First-principles data

r²SCAN+rVV10 gives K2MgNiF6 in P4/mmm a volume per atom of 12.6 Å^3/atom.

r²SCAN+rVV10 predicts that Be2P2Se6 in R-3 has a density of 4.41 g/cc, a formation energy ΔEcp relative to the most competing phases of 110 meV/atom and a cohesive energy per atom of 3.41 eV/atom.

Experimentally, unstrained Li3P (P63/mmc) has a volume of 14.63 Å³/atom (167 K, diffraction). DFT (r2SCAN) predicts that hexagonal lithium phosphide (+1% biaxial strain parallel to (11-20)) has a volume per atom of 15.1 Å^3/atom.

the learned potential PET-MAD, at its own relaxed structure and not DFT's predicts that AcBF6 in P1 has a MLIP-relaxed volume of 15.85 Å^3/atom, a formation energy from a machine learning potential at its own optimized geometries of -3.797 eV/atom and a MLIP energy above competing phases (MLIP-relaxed structures) of 66 meV/atom.

DFT (r2SCAN) predicts that hexagonal close-packed zirconium has a density of states within about 0.2 eV of the Fermi energy of 0.849 states/eV per atom and an average Fermi velocity of 3.761 10⁵ m/s.

r²SCAN+rVV10 gives YScSbF in I4/mmm a computed E_gap of 0.00 eV.

r²SCAN+U predicts that Ni3O4 in Pbam has a net spin moment of 0.00 μB/atom.

DFT (r2SCAN) gives manganese dihydride in P41212 a ΔHf of 0.00 eV/atom.